PBEsol gives MgCNi3 (Pm-3m) (+1% biaxial strain in the (001) plane) a resistivity times mean free path, ρλ (along c) of 11.60 10⁻¹⁶ Ω m², an energy relative to the unstrained cell of 2.532 meV/atom and a mean in-plane stress, positive in tension of 3.733 GPa.
PBEsol gives hexagonal molybdenum diboride (MoB2) (P6_3/mmc) a calculated band gap of 0.00 eV. Experiment gives MoB2 (phase not stated) a band gap of 0 eV (a metal, no gap).
PBE gives a contact with 3 atomic layers of MgSe sandwiched between Rh and InP(110) an electron barrier of 0.720 eV, a log10 of the density of mid-gap states of 12.40 per eV and cm² and a work of separation of 0.990 J/m².
r²SCAN gives B2 MgAg (Pm-3m) (+2.4% biaxial strain in the (110) plane) (remark: doubtful) an energy relative to the unstrained cell of 8.288 meV/atom.
r²SCAN gives orthorhombic V4Ga3Al9 (Pmm2) a density of 4.74 g/cm³, an energy above competing phases of 12 meV/atom, a cohesive energy of 4.02 eV/atom and a states at Fermi level of 0.19 per eV per atom.
RPBE gives rhombohedral ScTiC2 (R-3m) ([0001] axis strained uniaxially by -2%) a calculated band gap of 0.00 eV.
r²SCAN predicts that orthorhombic La2AuSi (Amm2) has a formation energy of -0.82 eV/atom.
PBE gives cubic YPdPb (F-43m) a density of 8.72 g/cm³, a cohesive energy of 4.30 eV/atom and a states at Fermi level of 1.13 per eV per atom.
LDA predicts that B1 lithium chloride (+3% biaxial strain parallel to (110)) has a calculated smallest direct gap of 5.725 eV. When unstrained LiCl (Fm-3m) is measured, the band gap is 9.4 eV.
an optimally tuned hybrid (PBE-based) predicts that Ag2Te4IBr (C2) has a tuned share of exact exchange at short range of 38.1 % and a spread of the Wannier function that it's tuned on of 2.48 Å².
r2SCAN+rVV10 predicts that trigonal PbZrCl2 (P-3m1) has a least plasma energy over polarisations of 0.01 eV, a share of sunlight that a flat surface absorbs of 50 %, a plasmonic quality −ε1/ε2 at 1550 nm of 5.09, a reflectance at 1550 nm of 74 % and a contrast of the reflectance between polarisations at 1550 nm of 65 points.
HSEsol predicts that tetragonal RbLiMgSe2 (I-4m2) has a volume of 25.5 Å³/atom.
r²SCAN predicts that K3LuV2O8 (P-3m1) has a formation energy of -2.80 eV/atom.
r2SCAN+D4 gives monoclinic BiSbCl2 (C2/m) a frequency of ²⁰⁹Bi's highest NQR line of 257.5 MHz.
HSE06 gives Al(IO3)3 (P63) a calculated band gap of 4.87 eV.
r²SCAN predicts that Ac3O4Br (Cm) (remark: without LO-TO splitting) has a highest zone-center phonon frequency of 450 cm-1.
HSEsol predicts that orthorhombic gallium orthotantalate (GaTaO4) (Pbcn) has a calculated least direct gap of 4.70 eV, a calculated band gap with spin-orbit coupling of 4.66 eV, a density of 8.44 g/cm³ and an energy above competing phases of 19 meV/atom. Measurements on GaTaO4 (P2/c) find a band gap of 4.61 eV (powder, diffuse reflectance).
LDA gives orthorhombic K2AgP (Cmcm) a volume of 25.8 Å³/atom. Experimentally, it has a volume of 28.14 Å³/atom (diffraction).
HSE06 gives monoclinic LuAc2ScO6 (P2_1/m) a calculated band gap of 6.05 eV.
MACE-MPA-0 (machine-learned potential) gives tetragonal WCrN (P4/nmm) a lowest optical phonon at the zone centre (negative if imaginary) of 54.68 cm⁻¹.
LDA gives alpha-ditantalum carbide (P-3m1) (6 GPa) a density of states within about 0.2 eV of the Fermi level of 0.241 states/eV per atom.
r2SCAN+D4 gives monoclinic ZnGeCl4 (P2_1/m) a calculated least direct gap of 3.83 eV.
PBEsol predicts that trigonal CaZn2Sb2 (P-3m1) (-2% biaxial strain parallel to (0001)) has a volume of 24.1 Å³/atom. In experiments on unstrained CaZn2Sb2 (P-3m1), the volume is 25.50 Å³/atom (diffraction).
r²SCAN gives Ta2VN3 (P-6) a bulk modulus of 299 GPa.
PBEsol gives tetragonal TiZr3N4 (P4/mmm) (keeping the HfZr3N4 lattice) a mean distance to the nearest neighbour of 2.211 Å and a mean distance from the Ti site to its 6 nearest neighbours of 2.246 Å.
PBE gives KAuTe (P63/mmc) a density of 6.13 g/cm³, an energy above competing phases of -59 meV/atom, a cohesive energy of 2.79 eV/atom and a states at Fermi level of 0.03 per eV per atom.
r2SCAN+rVV10 predicts that hexagonal NaNbTe2 (P6_3/mmc) has a density of 6.15 g/cm³, an energy above competing phases of -1 meV/atom and a cohesive energy of 3.99 eV/atom.
r²SCAN predicts that AlSnF5 (Immm) has a formation energy of -3.15 eV/atom.
r²SCAN predicts that trigonal Sc2Pt2In (P3m1) has a formation energy of -1.11 eV/atom.
PBEsol gives the neutral O interstitial in AlB2-type hafnium diboride (P6/mmm) (B-rich limit, 24-atom supercell) (remark: doubtful: it includes the strain energy of another functional's geometry) a formation energy of 1.92 eV.
PET-OMAD, quasi-harmonic to first order (on a structure that the potential relaxed and DFT didn't) gives hexagonal SrHgPb (P6_3mc) a mean linear thermal expansion at 300 K by a learned potential of 28.4 10⁻⁶/K, a mean Grüneisen parameter at 300 K by a learned potential of 2.08, a thermal expansion along a at 300 K by a learned potential of 17.0 10⁻⁶/K, a thermal expansion along b at 300 K by a learned potential of 17.0 10⁻⁶/K and a thermal expansion along c at 300 K by a learned potential of 51.2 10⁻⁶/K.
r2SCAN+rVV10 predicts that trigonal Cd2MnI6 (P-31m) has a largest atomic moment of 4.56 μB, a magnetisation of 0.00 T and a lead of parallel spins over the best other order of -2 meV per magnetic atom.